YScIn2N4 in R-3m by PET-OMAD-S (machine-learned potential) → elastic constant C44 71.17 GPa, Poisson's ratio (Hill average) 0.283, longitudinal speed of sound in a polycrystal 6.531 km/s, transverse speed of sound in a polycrystal 3.591 km/s, elastic Debye temperature 512.1 K
cubic potassium tantalate, uniaxial strain ∥ [111]: -4.5%, transverse dimensions constant by GW (G₀W₀@PBE) → computed smallest direct gap 3.934 eV; vs experimental value: unstrained KTaO3 (Pm-3m): smallest direct gap 4.15 eV (295 K, spectroscopic ellipsometry)
lithium rhodium phosphide (LiRh6P4) in P-6m2, no. 187 by linear response in PBEsol → electron-phonon coupling λ 0.45
K3SbS4 in Cmc21 by r2SCAN → net moment 0.00 μB/atom
rubidium hafnium bismuth sulfide (Rb3HfBiS2) in Imm2, no. 44 by r2SCAN+rVV10 → density 4.51 g/cm³, cohesive energy 3.73 eV/atom
rubidium hexafluoroantimonate in R-3, no. 148 by HSE06 → computed band gap 7.75 eV
zinc-blende ZnS by PBEsol → volume 19.2 Å³/atom; vs experimental value: volume 19.84 Å³/atom (diffraction)
Tl2Po2O5 in I-4m2, no. 119 by r2SCAN+rVV10 → net moment 0.00 μB/atom